Calculations on Ga2Si2Zr5 (Cmce, orthorhombic) with r2SCAN meta-GGA yield an imaginary part of the interband dielectric function at 3 eV of 15 and an imaginary part of the interband dielectric function at 5 eV of 8.9.
Calculations on TeO3 (tellurium trioxide) (R-3c, rhombohedral) with the RPA on formation and cohesion (on r2SCAN's orbitals) yield a cohesive energy E_coh from ACFDT-RPA of 3.37 eV atom⁻¹ and a formation energy in the random phase approximation of -0.97 eV atom⁻¹. Experimentally, it has a formation enthalpy of -348 kJ/mol, or -0.902 eV/atom (298 K).
With r2SCAN with HSE06 band edges, we obtain for S incorporated on the P sublattice (SP) in Cu4P8Si (I41/a, tetragonal) (Wyckoff position 16f (0.09, 0.14, 0.37), at the chemical potential limit most favorable to the defect) a formation energy at the VBM for charge state +1 of 0.24 eV, a formation energy at the VBM for charge state 0 of 1.50 eV and a formation energy at the VBM for charge state -1 of 2.99 eV.
Calculations on ZnV3O(PO4)3 (P21/m) with r2SCAN+U yield a volume per atom of 11.7 Å^3/atom.
Calculations on 21R-silicon carbide (R3m, rhombohedral) (+2.4% [1-100] uniaxial strain) with GGA-PBEsol yield a ΔE vs. the undeformed cell of 8.394 meV per atom and a tension-positive uniaxial stress of 10.79 GPa.
With r2SCAN meta-GGA, we obtain for Ca2GaSn (Amm2, orthorhombic) a modulus of rigidity (G) of 31.5 GPa, a Young's modulus of 75.8 GPa, a Poisson ratio (ν) of 0.20, a crystal density of 3.93 g/cc, a bulk modulus B of 42.1 GPa and an AU of 0.27.
With r2SCAN+U, we obtain for C2CrNaO6 (R-3, rhombohedral) a formation energy from the elements of -1.92 eV atom⁻¹.
With the Boltzmann equation for a metal (on r2SCAN's electron-phonon coupling, with PBEsol's spin-orbit correction), we obtain for alpha-pentatantalum trisilicide (I4/mcm, tetragonal) (spin-orbit: if heavy) a resistivity due to electron-phonon scattering at 300 K of 32.25 μΩ-cm, an electrical resistivity due to phonon scattering at 300 K in the direction of highest conductivity (r²SCAN plus any spin-orbit coupling correction) of 31.66 μΩ-cm, a r2SCAN electrical resistivity anisotropy ratio (max/min, including any SOC correction) of 1.06, an electron MFP at 300 K (r²SCAN, incl. SOC correction if any) of 6.0 nm, a τ_Drude (300 K, r2SCAN, SOC-corrected where applicable) of 11.6 fs and a 300 K resistivity of 8-nm-wide square nanowires from r2SCAN, corrected for spin-orbit interaction where applicable of 53.5 μΩ-cm. Measurements on Ta5Si3 (I4/mcm) find a resistivity of 108 μΩ cm.
With r2SCAN meta-GGA, we obtain for Ca5InZn4 (P4/mmm, tetragonal) an unscreened Drude ħω_p of 5.90 eV, a lowest of the three principal unscreened plasma energies of 5.36 eV, a lowest-energy plasmon of 11.51 eV, a Q_LSP (−ε′/ε″) at 633 nm of 0.28, a solar absorptivity of the opaque material of 31 % and a luminous transmittance T_lum for a 10 nm thin film of 36 %.
Calculations on amorphous Si72Ca17Y11 oxynitride with 20% N with r2SCAN+rVV10 (remark: a learned potential made the glass) yield a 300 K min. thermal conductivity (Cahill-Pohl) of 1.1 W/(m K), a high-T Cahill-Watson-Pohl minimum thermal conductivity of 1.4 W/(m K), a longitudinal sound velocity of 6.43 km/s and a vT of 3.64 km/s.
With r2SCAN meta-GGA, we obtain for DyBO3 (C2/c) (temperature: 300) a κL along the highest-κ direction at 300 K (r2SCAN, BTE) of 7.68 W/(m K), an average lattice thermal conductivity κL at 300 K without isotope scattering (Boltzmann transport equation, r2SCAN) of 6.68 W/(m K), a Γ_4ph/Γ_total of heat-carrying phonons at 300 K (r2SCAN, BTE) of 5.0 %, a phonon MFP at 50% of cumulative κL at 300 K from the Boltzmann transport equation with r2SCAN of 95.3 nm, an a-axis lattice thermal conductivity at 300 K (r2SCAN, phonon BTE) of 6.22 W/(m K) and a κph(300 K) parallel to b from the Peierls–Boltzmann equation at the r²SCAN level of 6.06 W/(m K).
With HSE06+D3, we obtain for a 2D form of AsSe2 (C2, monoclinic) (N = 2 layers) a calculated Eg of 2.31 eV.
With HSE06 hybrid DFT, we obtain for Se3TeZn4 (Pmm2, orthorhombic) ([100], [001] shear strain component = +1.8%) a calculated Eg (direct) of 2.191 eV.
Calculations on MnTe (manganese(II) telluride) (P4/nmm, tetragonal) with r2SCAN+rVV10 yield a maximum magnetic moment on an individual atom of 4.19 μ_B, a magnetisation μ0M of 0.00 T and an energetic preference for ferromagnetism over the lowest-lying alternative ordering of -340.2 meV per magnetic atom. Experimentally, MnTe (P63/mmc) has an ordered moment of 4.35 μB (single crystal, for Mn, single-crystal neutron diffraction at 90 K).
Calculations on As4Ba3Cu2 (C2/m, monoclinic) with r2SCAN+rVV10 yield an elastic modulus c46 of 0.0 GPa.
With r2SCAN meta-GGA, we obtain for La10P3Sn3 (P-62m, hexagonal) an interstitial electron count per f.u. of 0.49.